Simulation summary

## SrCeV2O8 (I-4m2, #119)
r2SCAN results
mean atoms-in-molecules (AIM) charge on Sr: 1.66 e
mean atoms-in-molecules (AIM) charge on Ce: 2.49 e
mean atoms-in-molecules (AIM) charge on V: 2.25 e
mean atoms-in-molecules (AIM) charge on O: -1.08 e

## RbTlCeF6 (P4_2nm, #102)
r2SCAN results
VB1–VB2 splitting: 0.00 eV

## SnPb3STe2Se (Pm, #6)
PBEsol results
volumetric mass density: 7.638 g/cm^3
average nearest-neighbor distance ⟨dNN⟩: 2.938 Å
cell parameter a: 6.330 Å
b-axis length: 4.360 Å
lattice constant c: 8.718 Å
lattice parameter β (conventional cell): 90.72 degrees

## Ag2Br4Cl (C2/m)
r2SCAN+rVV10 results
real part of the dielectric function at 633 nm: 6.0
imaginary permittivity ε″ at 633 nm: 5.0

## AuAlTe2 (P4_2/m, #84), Te-site N, under the most favorable growth conditions for the defect
r2SCAN+rVV10 with HSE06 band edges results
defect formation energy E^f for a mid-gap Fermi level: 2.84 eV

## Cs12(HF)(SH)6(SeH)4Te (Pm, #6)
r2SCAN+rVV10 results
bulk elastic modulus: 16 GPa

## half-Heusler ScAuSn, hole transport
HSE06 + SOC results
highest power factor normalised by the relaxation time at room temperature: 6.4 ×10¹⁰ W/(m K² s)
highest power factor normalised by the relaxation time at 600 K: 17 ×10¹⁰ W/(m K² s)
highest power factor normalised by the relaxation time at 900 K: 30 ×10¹⁰ W/(m K² s)

## AgScSe2 (P-3m1), Nd on Ag's site, in the growth that favours it most
r2SCAN with HSE06 band edges results
remark: further charges may be stable
defect formation energy E^f for a mid-gap Fermi level: 1.66 eV

## BeAg2SiS4 (I-4, #82), Si-site B, 1 out of 5
HSE06 results
computed widest DOS gap near the Fermi level EF: 3.381 eV
computed highest occupied to lowest unoccupied eigenvalue gap: 0.000 eV

## C12H12Cu3N8 (P-1)
r2SCAN+rVV10 shifted to the HSE06 gap results
refractive index n at 20° from [010] (λ = 589 nm): 1.75
refractive index at 589 nm for light polarized at 22° to a: 1.84
589 nm refractive index for polarization 14° off the c-axis: 1.95

## Al5As3Sb2 (Cm, #8)
MS0 results
remark: doubtful
electron effective mass m*: 0.36 m0

## AuBr (P42/ncm)
r2SCAN+rVV10 results
E_above_hull: 8 meV per atom
cohesive energy: 2.75 eV/atom
volumetric mass density: 8.45 g/cm^3
ΔEf with SOC: -0.080 eV/atom
experimental value: formation enthalpy = -0.07255 eV/atom (powder, 298.15 K, evaluated thermochemical table); AuBr (phase not stated): cohesive energy = 122.3 kcal/mol (298 K), density = 7.9 g/cm³

## Ba3Pd20O40 (Cm, #8)
r2SCAN results
computed Eg (insulating spin channel): 0.87 eV

## AuAsO4 (C2/c, #15), O self-interstitial, reservoirs: phases into which the host would decompose
r2SCAN with HSE06 band edges results
remark: further charges may be stable
defect formation energy E^f for a mid-gap Fermi level: 2.23 eV

## GeBi2Te4 (R-3m, #166), -1.5% uniaxial deformation along [1-100]
r2SCAN+rVV10 results
mean strain normal to the load axis: 0.484 %

## K4La3US8 (R-3m, #166)
r2SCAN+rVV10 results
atomic volume: 28.3 A^3/atom